Calculated properties

Task: estimate the DFT-LDA result for AlGaN<sub>2</sub> (R-3m, #166) (on the lattice of ScAlN2).
Answer: computed band gap 1.53 eV

Q: What does DD-r²SCANH with spin-orbit coupling give for CsLaTe2 (R-3m)?
A: The DD-r²SCANH direct–fundamental gap difference E<sub>g</sub>,dir − E<sub>g</sub> is 0.53 eV.

Q: What does r²SCAN give for Zn<sub>14</sub>Cu<sub>3</sub>Y<sub>2</sub> (R-3m, #166) (no spin)?
A: The mean atomic volume is 15.0 Å^3/atom.

Q: What does HSEsol give for VHfO<sub>4</sub>(010) surface (Cmmm, #65) (6.6 Å film)?
A: The magnetic moment is 0.17 μB per atom.

Task: estimate the AMSET (r²SCAN's bands fitted to HSE06's, with spin-orbit coupling) result for TeO2 (P21/c) (temperature: 300, bands: hse06, carriers: holes, doping: 19).
Answer: AMSET hole drift mobility at room temperature 13 cm²/(V s), hole drift mobility along the second-best axis at room temperature from AMSET 14 cm²/(V s), relative contribution of polar optical phonons to hole scattering in the pure crystal at room temperature 96 %, hole POP scattering rate at room temperature (undoped crystal) 115.2 per ps, hole mobility at p = 10¹⁹ cm⁻³ and 300 K (AMSET) 15 cm²/(V s) and AMSET electrical conductivity at room temperature for a hole concentration of 10¹⁹ cm⁻³ 24 S/cm

Q: What does r²SCAN give for Cu<sub>8</sub>Li<sub>15</sub>Ge<sub>6</sub> (R-3m, #166) (wavelength: 633, thickness: 10)?
A: The plasma energy (minimum over polarisation directions) is 3.66 eV, the middle principal plasma frequency normalised by the highest is 1, the spectral width of the transparent region above the lowest plasmon frequency is 0.00 eV, the reflectance R at λ = 633 nm is 68 %, the plasmonic quality factor −ε<sub>1</sub>/ε<sub>2</sub> at 633 nm is 1.28 and the L* is 78.

Task: estimate the r²SCAN result for PdSc<sub>2</sub>Si<sub>2</sub> (P4/mbm, #127).
Answer: E<sub>f</sub> -0.95 eV per atom

Q: What does PBE+D3 give for a (110)-oriented surface of orthorhombic tridymite (SiO<sub>2</sub>) (C222<sub>1</sub>, #20) (13.2 Å film)?
A: The computed E<sub>g</sub>^dir is 1.815 eV.
In experiments on bulk SiO2 (P42/mnm), the optical gap is 8.75 eV (single crystal, 290 K, optical absorption threshold).

Task: estimate the r²SCAN result for NaN<sub>3</sub> (R-3m, #166) (at 2.5 GPa).
Answer: CBM effective mass 1.41 mₑ

Q: What does PBE+D3(BJ) give for a two-dimensional structure of HfSSe (P2/m, #10) (1 layer)?
A: The cleaving energy is 0.40 J m⁻².

Q: What does PBEsol, for the best-conducting or the mean polarisation give for ZrSrSe<sub>2</sub> (P4/mmm, #123) (wavelength: 633, thickness: 10)?
A: The energy ħω_pl of the lowest plasma resonance (highest-conductivity or mean polarisation) is 2.01 eV.

Task: estimate the r²SCAN result for UGeAs (I4/mmm, #139).
Answer: magnetic moment 0.00 μB per atom

Task: estimate the r²SCAN+SOC result for AlNbC (P4/nmm, #129).
Answer: E<sub>f</sub> -0.31 eV per atom

Task: estimate the r²SCAN result for cubic ReO3 (Pm-3m).
Answer: theoretical density 7.40 g/cm^3, energy above the convex hull of competing phases -124 meV atom⁻¹, cohesive energy 5.78 eV per atom and total DOS at the Fermi energy 0.21 per eV per atom
In experiments on ReO3 (Pm-3m), the density is 7.424 g/cm³ (cubic, 293 K, X-ray density).

Task: estimate the r²SCAN+rVV10 result for Cs3P7 (R3).
Answer: magnetic moment 0.00 μB per atom

Q: What does HSE give for BaNaBO<sub>3</sub> (C2/m, #12)?
A: The magnetic moment is 0.00 μB per atom.